Computed values

* LuCdGe (P63/mmc, no. 194), using the LuAuGe cell parameters: GGA-PBEsol mean distance to the nearest neighbour 2.713 Å, mean distance from the Cd site to its 7 nearest neighbours 2.844 Å
* CrVTeBr3 (Pmm2): r²SCAN+U+rVV10 theoretical band gap 0.00 eV
* KBa2Ge2Cl (Cmmm, no. 65): r²SCAN theoretical band gap 0.00 eV
* Hg3Ni2Te2Cl6 (P-3m1, no. 164): r²SCAN largest atomic moment 1.60 μB, magnetisation 0.00 T, lead of parallel spins over the best other order -1 meV per magnetic atom
* Pt2SeS (P-4m2, no. 115): HSE theoretical least direct gap 1.47 eV
* Ni4CuZnSi2 (P4/mmm, no. 123): r²SCAN bulk modulus 208 GPa
* BaSnBrCl3 (P21/m, no. 11): DD-r²SCANH with spin-orbit coupling theoretical band gap 4.85 eV
* La3ThN4 (R3m): r²SCAN net magnetic moment 0.00 μB/atom
* LaCu2Ge2 (I4/mmm, no. 139): rev-vdW-DF2 theoretical band gap 0.00 eV
* Sc4N3S (P63/mmc, no. 194): r²SCAN density 4.11 g/cm³, energy above competing phases 21 meV/atom, cohesive energy 6.32 eV/atom, states at Fermi level 0.16 per eV per atom
* Pt2Si (I4/mmm), at 7.5 GPa: GGA-PBEsol lowest optical phonon at the zone centre (negative if imaginary) 150.3 cm⁻¹
* cubic ZrN: vdW-DF2 volume 12.9 Å³/atom; vs measured: volume 11.99 Å³/atom (diffraction)
* RbCuTiTe3 (C2221, no. 20): r²SCAN with independent particles and HSE06's gap limiting solar efficiency of a film 50 nm thick 16.3 %
* KAlSi (F-43m, no. 216): PET-OMat-S (machine-learned potential) lowest optical phonon at the zone centre (negative if imaginary) 212.1 cm⁻¹
* RbTl2Al2F9 (P4bm, no. 100): r²SCAN density 5.82 g/cm³, energy above competing phases 43 meV/atom, cohesive energy 4.63 eV/atom
* Al3As2Sb (Imm2, no. 44), +2.25% shear, axes [100] and [001]: GGA-PBE hole mass (harmonic mean over directions) 0.205 m_e, energy relative to the unstrained cell 1.801 meV/atom, shear stress 1.010 GPa
* CoO(OH) (Cm, no. 8): r²SCAN+U bulk modulus 192 GPa
* NaAgBi2S4 (C2/m, no. 12): HSE theoretical band gap 1.57 eV
* W4Re3B3 (P63mc, no. 186), NSP calculation: r²SCAN density 17.80 g/cm³, cohesive energy 7.55 eV/atom, states at Fermi level 0.43 per eV per atom
* Mg3ICl5 (P31m, no. 157): r²SCAN (remark: doubtful) hole mass (harmonic mean over directions) 2.181 m_e
* KMnCl3 (Pnma, no. 62): r²SCAN+U+rVV10 theoretical least direct gap 4.81 eV
* 3R-ZrCl2: rev-vdW-DF2 density 4.21 g/cm³, energy above competing phases -110 meV/atom
* YRu2Si2 (I4/mmm, no. 139), aluminum substitutional on silicon (Al_Si), 1 of 10 replaced: r²SCAN lattice constant a 4.190 Å, lattice constant c 9.527 Å, mean distance from the doped site to its 5 nearest neighbours 2.463 Å, change in volume per atom 0.981 %
* Rb2SrHfO4 (I-4, no. 82): r²SCAN volume 22.0 Å³/atom
* K2ZrF6 (C2/c): r²SCAN net magnetic moment 0.00 μB/atom
* Cu2PdGa (F-43m, no. 216): GGA-PBE spin polarisation of the current, negative for the minority spin 0.0 %
* antiperovskite Ca3AuN: HSEsol theoretical band gap 0.00 eV
* YRh3Ga (Pm-3m, no. 221): LDA density of states within about 0.2 eV of the Fermi level 0.958 states/eV per atom
* LaPd2P2 (I4/mmm, no. 139): r²SCAN density 7.79 g/cm³, cohesive energy 4.87 eV/atom, states at Fermi level 0.29 per eV per atom
* Sr2InReO6 (P21/c): HSE theoretical least direct gap 1.47 eV
* LiYZrTe4 (P3m1, no. 156): r²SCAN+D4 volume 29.6 Å³/atom
* P2ICl7 (Cm, no. 8): r²SCAN+D4 net magnetic moment 0.00 μB/atom